First-principles data

crystal; symmetry; case; functional; mean linear thermal expansivity at room temperature [ppm/°C]; overall Grueneisen parameter (T = 300 K); heat capacity at constant pressure (300 K) [J/(mol K)]; S at 298.15 K [J/(mol K)]; lab value
SiGeO4; I41md; -; PET-OMAD-S (machine-learned potential); 5.517; 1.325; 96.06; 67.86; -
aluminum (Al); Fm-3m; -; DFT (PBEsol); 19.05; 2.009; 23.77; 26.80; linear thermal expansion coefficient = 23.6 10⁻⁶/K (wrought), Grüneisen parameter = 2.17 (293 K, from expansion), heat capacity = 24.4 J/(mol K) (near room temperature), standard entropy = 28.3 J/(mol K) (298.15 K)
Al3Ag; Pm-3m; -; DFT (PBEsol); 22.33; 2.566; 99.28; 139.32; -
bcc niobium (Nb); -; -; DFT (PBEsol); 7.143; 1.663; 25.06; 35.55; linear thermal expansion coefficient = 7.1 10⁻⁶/K (bcc, 298 K), Grüneisen parameter = 1.7, heat capacity = 24.8 J/(mol K) (293 K), standard entropy = 36.27 J/(mol K) (298 K)
indium monotelluride-II (InTe); -; at 6 GPa; PET-OMAD-S (machine-learned potential); 12.45; 1.895; 49.84; 90.72; InTe (I4/mcm) at ambient pressure: heat capacity = 50.68 J/(mol K) (298.15 K, adiabatic calorimetry), standard entropy = 25.26 cal/(mol K) (298 K)
zinc-blende GaSb; F-43m; -; DFT (PBEsol); 6.479; 0.730; 47.80; 77.32; linear thermal expansion coefficient = 6.02 10⁻⁶/K (zincblende, 300 K), Grüneisen parameter = 0.75 (high-temperature value, thermal expansion), heat capacity = 48.6 J/(mol K) (zincblende, single crystal, 298 K), standard entropy = 77.4 J/(mol K) (298 K)
L12 ScAl3; Pm-3m; -; PET-OMAD-S (machine-learned potential); 14.95; 1.690; 91.32; 95.64; linear thermal expansion coefficient = 16 10⁻⁶/K (polycrystal, 298 to 1173 K, push-rod dilatometry)
ZrTiN2; P4/mmm; -; PET-OMAD-S (machine-learned potential); 8.167; 2.099; 78.00; 71.28; -
BeZn3Te4; P-43m; -; DFT (PBEsol); 8.149; 0.884; 187.52; 298.00; -
TiRu; R-3m; -; DFT (PBEsol); 6.382; 1.668; 46.14; 52.26; -
B3 aluminum phosphide (AlP); -; -; DFT (PBEsol); 2.848; 0.444; 41.30; 42.52; linear thermal expansion coefficient = 4.5 10⁻⁶/K (300 K), heat capacity = 42 J/(mol K) (298 K), standard entropy = 47.3 J/(mol K) (zincblende, 298.15 K)
zinc blende boron arsenide (BAs); -; at 3 GPa; DFT (PBE); 3.824; 0.798; 34.30; 31.44; "BAs (F-43m) at ambient pressure: Grüneisen parameter = 0.82 (295 K, from measured expansion), standard entropy = 31.5 J/(mol K) (298 K); BAs (cubic, F-43m) at ambient pressure: linear thermal expansion coefficient = 3.85 10⁻⁶/K (X-ray diffraction); BAs (zincblende, F-43m) at ambient pressure: heat capacity = 34 J/(mol K) (300 K)"